Computed values

According to r2SCAN, CaMgAg2 (R-3m) has a per-atom electron population of the occupied Ag(4d) states of 9.9 and a DOS-weighted average of E − E<sub>F</sub> over occupied Ag 4d states of -5.17 eV.
At the rev-vdW-DF2 level, IrTe<sub>6</sub>Br<sub>3</sub> (R-3c) (+1.5% uniaxial deformation along [0001]) shows an effective mass of electrons of 0.30 m_0.
At the r2SCAN level, SrCaAs<sub>2</sub>O<sub>7</sub> (P-1) shows an optical dielectric constant of 2.99, an ε<sub>ion</sub> of 7.05, a refractive index (RI) of 1.73, a birefringence magnitude of 0.037, a R (below E<sub>g</sub>) of 0.072 and an electronic polarizability volume of 14.7 Å³ per formula unit.
At the r²SCAN with HSE06 band edges level, a Cu dopant on a Zr site in monoclinic zirconia shows an ε(−1/−2) − E<sub>v</sub> of 1.89 eV, an E<sub>c</sub> − ε(−1/−2) of 3.31 eV, an ε(−2/−3) − E<sub>v</sub> of 3.97 eV and an E<sub>c</sub> − ε(−2/−3) of 1.23 eV.
According to HSE06 + SOC, BaSr<sub>3</sub>Sb<sub>2</sub>O (I4mm) has an intrinsic Seebeck coefficient along the a axis at 600 K of -120 uV/K, an intrinsic Seebeck coefficient along the a axis at 900 K of -127 uV/K, an intrinsic S<sub>cc</sub>(600 K) of -936 uV/K and an intrinsic S<sub>cc</sub>(900 K) of -600 uV/K.
According to r²SCAN+U, BaFe<sub>2</sub>(PO<sub>4</sub>)<sub>2</sub> (P1) (at T = 600 K) has a lattice thermal conductivity κ<sub>L</sub> of 1.7 W/(m·K), a lattice thermal conductivity without isotope scattering of 1.7 W/(m·K), a lattice contribution to the thermal conductivity with 100 nm grains of 1.6 W/(m·K), a thermal diffusivity of the lattice of 0.59 mm²/s, a heat capacity at constant volume (C<sub>v</sub>) of 2.94 MJ/(m³ K) and a heat-capacity-weighted phonon–phonon linewidth in per cent of frequency of 5.0.
According to r2SCAN, La<sub>2</sub>Ir<sub>3</sub>PdAl<sub>4</sub> (P-4m2) has an ε″ (interband, 3 eV) of 12 and an ε″ (interband, 5 eV) of 6.8.
According to r²SCAN+rVV10, amorphous 40.8Ta<sub>2</sub>O<sub>5</sub>-43.7PbO-15.5GeO<sub>2</sub> (mol%) (remark: a learned potential made the glass) has a density ρ of 7.424 g cm⁻³, an elastic modulus of 57.394 GPa, an average cation coordination of 5.478, a mean bond length of 2.119 Å and a formation energy per atom of -2.552 eV per atom.
According to r2SCAN, Pd5PtAl2 (Pbam) has a volume-specific absorption cross-section σ<sub>abs</sub>/V of a small sphere in H₂O (400–700 nm) of 13 μm²/μm³ and a volume-specific absorption cross-section σ<sub>abs</sub>/V of a small sphere in H₂O (700–1350 nm) of 5.1 μm²/μm³.
At the r2SCAN level, a Pd<sub>5</sub>B(010) slab (P2<sub>1</sub>/c) (remark: on (010), next to Pd) shows an activation barrier E<sub>a</sub> for H<sub>2</sub>O(ads) dissociation calculated with the r2SCAN functional of 1.07 eV, an E<sub>a</sub>(H<sub>2</sub>O(g) dissociative adsorption, r2SCAN) of 0.53 eV, an E<sub>FS</sub>(H<sub>2</sub>O dissociation, adjacent fragments, r²SCAN) of 0.10 eV and an energy of the H<sub>2</sub>O dissociation transition state with the r2SCAN functional of 0.531 eV.
According to r²SCAN+rVV10, RbPuTe2 (P63/mmc) has an electron eff. mass (ab plane) of 6.7 m_0.
At the r²SCAN+SOC level, TaPtNi<sub>2</sub> (P4/mmm) shows a density of states within about 0.2 eV of the Fermi energy of 1.175 states/eV per atom.
At the r²SCAN+rVV10 level, AgSb (Cmcm) shows a spectral width of the indefinite-permittivity range of 0.00 eV and a mean ε2 over 800–2500 nm (interband only, no Drude term) of 38.
At the r²SCAN+D4 level, Bi<sub>2</sub>MoO<sub>6</sub> (P2<sub>1</sub>/c) shows a lattice constant a of 17.268 Å, a b-axis lattice constant of 22.509 Å, a unit-cell edge length c of 5.574 Å and a lattice angle β of 90.54 °.
At the r²SCAN+rVV10 level, rhombohedral germanium telluride shows a per-atom electron population of the occupied Ge(4s) states of 1.9, an occupied Ge 4s band centre relative to the VBM of -7.58 eV, a per-atom electron population of the occupied Ge(4p) states of 2.2, a per-atom electron population of the occupied Te(5s) states of 1.8, an occupied Te 5s band centre relative to the VBM of -11.61 eV and a per-atom electron population of the occupied Te(5p) states of 4.1.
According to r²SCAN shifted to the HSE06 gap + SOC, BiSbI<sub>6</sub> (C2) has a static index of refraction (electronic only) of 2.79, an optical dielectric constant of 7.79, an index of refraction n for 589 nm light of 3.61, a double refraction at long wavelengths of 0.108, a refractive-index anisotropy at 589 nm of 0.432 and an energy at which direct absorption first reaches 1 per micrometre of 1.84 eV.
According to r2SCAN, Er3FeGe3 (Cmcm) has a zz component of the Fe electric-field-gradient tensor in its principal axis system of 4.95 ×10²¹ V/m² and an EFG asymmetry (Fe) of 0.51.
According to r2SCAN, Li<sub>6</sub>CuF<sub>12</sub> (R-3) has a Cu 3d projected DOS at the Fermi level (states/eV per Cu atom) of 0.038 and a F 2p projected DOS at the Fermi level (states/eV per F atom) of 0.92.
At the r²SCAN+rVV10 level, Ca<sub>5</sub>GaBi<sub>6</sub> (C2/m) shows a volume-specific absorption cross-section σ<sub>abs</sub>/V of a small sphere in H₂O (400–700 nm) of 24 μm²/μm³ and a volume-specific absorption cross-section σ<sub>abs</sub>/V of a small sphere in H₂O (700–1350 nm) of 2.8 μm²/μm³.
At the r²SCAN+rVV10 with HSE06 band edges level, Mg in an interstitial position in 2H-molybdenum disulfide (remark: further charges may be stable) shows a number of singly occupied orbitals in the +2 charge state of 0.00, a number of singly occupied orbitals in the +1 charge state of 1 and a number of singly occupied orbitals in the 0 charge state of 0.00.
According to r2SCAN, Ti<sub>5</sub>Ir<sub>6</sub>Zn (Immm) has an average Bader volume of Ti of 8.8 Å³, an average Bader volume of Ir of 20.2 Å³ and an average Bader volume of Zn of 10.5 Å³.
At the r2SCAN level, Rb<sub>2</sub>ScPu<sub>3</sub>O<sub>12</sub> (C2) shows a NN Pu–O separation of 1.88 Å, a NN Sc–O separation of 2.06 Å and a NN Rb–O separation of 2.99 Å.
According to r²SCAN+rVV10, alpha-selenium dioxide (at T = 300 K) has a heat-carrier mean free path (median) of 7.2 nm, a median group speed of heat-conducting phonon modes of 2.3 km/s and a median relaxation time τ of the heat carriers of 3.5 ps.
According to PBEsol, LaZnGa2 (Cmcm) has a density ρ of 7.069 g cm⁻³, a mean nearest-neighbour (NN) spacing of 2.714 Å, a lattice constant a of 4.499 Å, a b-axis lattice constant of 10.61 Å, a unit-cell edge length c of 6.766 Å and a mean distance d<sub>avg</sub> of the 17 nearest atoms from the La site of 3.367 Å.
According to r²SCAN+rVV10, K2Cu2HgBr6 (C2/m) has a cell volume per atom of 29.8 Å^3/atom.
Experimentally, Li2SnSe3 (Cc) has a volume of 25.08 Å³/atom (173 K, diffraction). At the HSE06 level, Li<sub>2</sub>SnSe<sub>3</sub> (Imm2) shows a cell volume per atom of 25.6 Å^3/atom.
According to r²SCAN+rVV10, aluminum thiophosphate (I222) has a mean Bader effective charge Q<sub>B</sub> of Al of 2.36 e, a mean Bader effective charge Q<sub>B</sub> of P of 1.48 e and a mean Bader effective charge Q<sub>B</sub> of S of -0.96 e.
According to r2SCAN, AuIn<sub>3</sub>O<sub>6</sub> (P-1) has a cell volume per atom of 12.4 Å^3/atom.
At the r2SCAN level, VMnRh<sub>6</sub> (P4/mmm) shows a NN Rh–Rh separation of 2.64 Å, a NN V–Rh separation of 2.64 Å and a NN Mn–Rh separation of 2.68 Å.
At the r²SCAN+rVV10 level, Pnma YAlO<sub>3</sub>(001) on top of C2/c Bi<sub>2</sub>Se<sub>3</sub>O<sub>10</sub>(100) shows an interface separation energy of 0.85 J/m², a d<sub>min</sub> (film–substrate) of 1.80 Å and a potential step due to the interface dipole of -1.27 eV.
According to r2SCAN, α-boron (R-3m) has a root-mean-square displacement of B along one axis at 298 K of 0.057 Å.
At the r²SCAN+rVV10 level, Tl<sub>4</sub>ZnBr<sub>6</sub> (P4/mnc) shows a zz component of the Tl electric-field-gradient tensor in its principal axis system of 5.89 ×10²¹ V/m², an EFG asymmetry (Tl) of 0.56, a zz component of the Zn electric-field-gradient tensor in its principal axis system of -6.72 ×10²¹ V/m², an EFG asymmetry (Zn) of 0.00, an absolute value of eQV_zz/h at the zinc nucleus of 19.8 MHz and a highest nuclear quadrupole resonance frequency of zinc of 5.94 MHz.